First-principles data

Mg8Y3 [R-3m, no. 166] by DFT-r2SCAN → energy above hull 23 meV/atom, cohesive energy 2.44 eV/atom, states at Fermi level 0.50 per eV per atom, unenhanced Sommerfeld coefficient 12.9 mJ/(mol K²), density 2.79 g/cm³
inverse perovskite lithium barium hydride (LiBaH3) by DFT-r2SCAN → isochoric heat capacity (50 K) 15.5 J/(mol K), isochoric heat capacity (100 K) 27.0 J/(mol K), isochoric heat capacity (200 K) 50.0 J/(mol K), isochoric heat capacity (298 K) 71.0 J/(mol K), isochoric heat capacity (600 K) 104.5 J/(mol K), isochoric heat capacity (1000 K) 116.5 J/(mol K)
AuMn3Ti4 [P4/mmm, no. 123] by DFT-r2SCAN → cohesive energy 4.20 eV/atom, states at Fermi level 0.62 per eV per atom, unenhanced Sommerfeld coefficient 11.68 mJ/(mol K²), density 7.94 g/cm³, formation energy with spin-orbit coupling -0.226 eV/atom
AgAsSr [P63/mmc, no. 194] by DFT-r2SCAN → lowest optical phonon at the zone centre (negative if imaginary) 61.02 cm⁻¹, mean linear thermal expansion coefficient at 300 K 15.33 10⁻⁶/K, thermal expansion coefficient across the c axis at 300 K 14.04 10⁻⁶/K, thermal expansion coefficient along the c axis at 300 K 17.92 10⁻⁶/K, mean Grüneisen parameter at 300 K 1.487, heat capacity at constant pressure at 300 K 74.25 J/(mol K)
Ni2In3 with Al on 4 of 12 In sites by DFT-r2SCAN → volume change on forming from the elements -9.91 %, heat of formation -0.345 eV/atom, energy above competing phases 0.044 eV/atom
ruthenium(III) iodide (RuI3) [P63/mcm, no. 193], shear strain of +1.5% between the [0001] and [1-100] directions by PBEsol+DMFT → electronic heat capacity coefficient γ 14.632 mJ/(mol K²)
AlInO6Te [P-31c, no. 163] by DFT-r2SCAN → isochoric heat capacity (50 K) 15.3 J/(mol K), isochoric heat capacity (100 K) 50.4 J/(mol K), isochoric heat capacity (200 K) 114.3 J/(mol K), isochoric heat capacity (298 K) 155.7 J/(mol K), isochoric heat capacity (600 K) 202.5 J/(mol K), isochoric heat capacity (1000 K) 216.0 J/(mol K)
Sc6Ge2SiSe3 [C2/m] by DFT-r2SCAN → energy above hull 32 meV/atom, cohesive energy 5.07 eV/atom, states at Fermi level 0.15 per eV per atom, unenhanced Sommerfeld coefficient 4.3 mJ/(mol K²), density 4.52 g/cm³
Eu3Ag2In9 [Immm] by r2SCAN, quasi-harmonic to first order, at constant pressure, with the electrons' part, if any → heat capacity at constant pressure at 300 K by r2SCAN 360 J/(mol K)
orthorhombic perovskite barium zirconium sulfide (BaZrS3) by r2SCAN+rVV10 → isochoric heat capacity (50 K) 39.0 J/(mol K), isochoric heat capacity (100 K) 77.5 J/(mol K), isochoric heat capacity (200 K) 107.0 J/(mol K), isochoric heat capacity (298 K) 116.0 J/(mol K), isochoric heat capacity (600 K) 122.5 J/(mol K), isochoric heat capacity (1000 K) 124.0 J/(mol K) [experimental value: heat capacity = 125.6 J/(mol K) (powder, 298.15 K, low-temperature calorimetry)]
Zr2Mn2Sn [Cmmm] by DFT-r2SCAN → energy above hull 179 meV/atom, cohesive energy 4.41 eV/atom, states at Fermi level 0.74 per eV per atom, unenhanced Sommerfeld coefficient 8.70 mJ/(mol K²), density 7.03 g/cm³, formation energy with spin-orbit coupling -0.193 eV/atom
HfRu3Zr2 [P-3m1, no. 164] by DFT-r2SCAN → energy above hull 0.0 meV/atom, cohesive energy 6.87 eV/atom, states at Fermi level 0.19 per eV per atom, unenhanced Sommerfeld coefficient 2.64 mJ/(mol K²), density 10.72 g/cm³, formation energy with spin-orbit coupling -0.770 eV/atom
LaCo2Ni3 [Pmma] by DFT-r2SCAN → energy above hull 93 meV/atom, cohesive energy 4.64 eV/atom, states at Fermi level 0.62 per eV per atom, unenhanced Sommerfeld coefficient 8.76 mJ/(mol K²), density 8.33 g/cm³
Li14N6O3P2 [P-3, no. 147] by DFT-r2SCAN → vibrational entropy (50 K) 2 J/(mol K), vibrational entropy (100 K) 32 J/(mol K), vibrational entropy (200 K) 152 J/(mol K), vibrational entropy (298 K) 292 J/(mol K), vibrational entropy (600 K) 635 J/(mol K), vibrational entropy (1000 K) 930 J/(mol K)
NbSc2Zn [P4/mmm, no. 123] by DFT-r2SCAN → energy above hull 119 meV/atom, cohesive energy 4.09 eV/atom, states at Fermi level 0.79 per eV per atom, unenhanced Sommerfeld coefficient 7.40 mJ/(mol K²), density 5.28 g/cm³
Ga2MgPt4Ti [Amm2, no. 38] by PBEsol+DMFT → electronic heat capacity coefficient γ 11.120 mJ/(mol K²)
Co [Fm-3m] by DFT-r2SCAN → energy above hull 6 meV/atom, cohesive energy 4.73 eV/atom, states at Fermi level 0.62 per eV per atom, unenhanced Sommerfeld coefficient 1.46 mJ/(mol K²), density 9.03 g/cm³ [experimental value: cohesive energy = 440 kJ/mol, or 4.56 eV per atom (fcc, heat of atomization at 298 K), density = 8.8 g/cm³ (fcc, 298 K); Co (P63/mmc): Sommerfeld coefficient = 4.5 mJ/(mol K²)]
LaLiN4Pu2 [Cmcm, no. 63] by DFT-r2SCAN → energy above hull 0.0 meV/atom, cohesive energy 5.30 eV/atom, states at Fermi level 0.04 per eV per atom, unenhanced Sommerfeld coefficient 0.72 mJ/(mol K²), density 10.07 g/cm³, formation energy with spin-orbit coupling -1.443 eV/atom
CoFe3Mn2 [C2/m, no. 12], -0.8% equibiaxial strain in (001) by PBEsol+DMFT → electronic heat capacity coefficient γ 46.164 mJ/(mol K²)
A15 GaMo3 by PET-OMAD-S (machine-learned potential) → lowest optical phonon at the zone centre (negative if imaginary) 145.5 cm⁻¹, mean linear thermal expansion coefficient at 300 K 6.478 10⁻⁶/K, mean Grüneisen parameter at 300 K 1.732, heat capacity at constant pressure at 300 K 93.28 J/(mol K), entropy at 298.15 K 112.96 J/(mol K)
MnRh2S4 [Fd-3m, no. 227] by DFT-r2SCAN → vibrational entropy (50 K) 9.8 J/(mol K), vibrational entropy (100 K) 40.6 J/(mol K), vibrational entropy (200 K) 112.7 J/(mol K), vibrational entropy (298 K) 170.1 J/(mol K), vibrational entropy (600 K) 284.2 J/(mol K), vibrational entropy (1000 K) 371.7 J/(mol K)
CrIr3V [P-1, no. 2] by DFT-r2SCAN → energy above hull 90 meV/atom, cohesive energy 6.26 eV/atom, states at Fermi level 0.67 per eV per atom, unenhanced Sommerfeld coefficient 7.85 mJ/(mol K²), density 16.44 g/cm³, formation energy with spin-orbit coupling -0.355 eV/atom
Ba2O8P2Zn [C2/m, no. 12] by r2SCAN, harmonic, at constant volume → harmonic heat capacity at 298 K by r2SCAN 229 J/(mol K)
Sr2(NO3)(OH)3 [P-62m] by DFT-r2SCAN → isochoric heat capacity (50 K) 46 J/(mol K), isochoric heat capacity (100 K) 102 J/(mol K), isochoric heat capacity (200 K) 163 J/(mol K), isochoric heat capacity (298 K) 197 J/(mol K), isochoric heat capacity (600 K) 244 J/(mol K), isochoric heat capacity (1000 K) 264 J/(mol K)